Simulation summary

| formula | symmetry | system | observed | functional | remark | surface electron affinity [eV] |
|---|---|---|---|---|---|---|
| MoSeTe | Imm2 | sheet, 1 layer | - | HSE06 hybrid DFT | - | 3.77 |
| ordered In₀.₈Ga₀.₂As (100) | I-4 | t_film = 19.0 Å | - | PBEsol+D3 | - | 3.93 |
| C₂H₆K₃O₈P (010) | P-1 | half a layer of K termination above H, from the bulk band edges | - | r2SCAN+rVV10 | - | -0.65 |
| Ca3Mg2Cu2As4 | P-3m1 | (10-12) surface, ending in half a plane of Ca over Cu, from the bulk band edges | - | r2SCAN meta-GGA | - | 2.21 |
| CaBiRuO6 | P-31c | (2-1-12) surface, ending in O over half a plane of CaO2 and O, from the bulk band edges | - | r2SCAN meta-GGA | - | 5.34 |
| nickel pyrovanadate (Ni₂V₂O₇) | C2/m | (110) surface plane, O termination above O and Ni, from the bulk band edges | - | HSE06 hybrid DFT | - | 5.06 |
| Bi1 Mg2 Mn1 O6 (2-1-13) | R3 | Mg termination above O, from the bulk band edges | - | HSE06 hybrid DFT | - | 5.41 |
| Cu3VSeS3 | R3m | (10-11) surface, ending in half a plane of Cu over Se, from the bulk band edges | - | r2SCAN meta-GGA | - | 3.40 |
| gallium(II) sulfide (GaS) | C2/m | two-dimensional crystal, number of layers: 2 | - | MS1 | - | 3.36 |
| CeSc3(BO3)4 | R32 | (10-11) surface, ending in O over O and B, from the bulk band edges | - | r2SCAN+U | - | 3.06 |
| Al2 F9 Sc1 (10-10) | P-3m1 | half a layer of F termination above AlF, 2 F and ScF, from the bulk band edges | - | r2SCAN meta-GGA | - | 3.86 |
| ordered CaSe₀.₈S₀.₂ (001) | Immm | half a layer of CaSe termination above CaS, from the bulk band edges | - | r2SCAN+rVV10 | - | 2.57 |
| Mg2 O4 Zr1 (100) | C2/m | O termination above Mg, from the bulk band edges | - | r2SCAN meta-GGA | - | 2.03 |
| zirconium diselenide (ZrSe₂) | P6₃mc | two-dimensional crystal, number of layers: 2 | ZrSe2 (P-3m1): surface electron affinity 5.02 eV ((001) face, photoemission threshold minus known band gap) | DFT-LDA | doubtful | 5.53 |
| potassium arsenide (K₃As) | P6₃/mmc | (0001) surface plane, K termination above KAs, from the bulk band edges | - | r2SCAN+rVV10 | - | 1.75 |
| BaMg2(PO4)2 | R-3 | (01-15) surface, ending in O over O, from the bulk band edges | - | HSE06 hybrid DFT | - | 1.25 |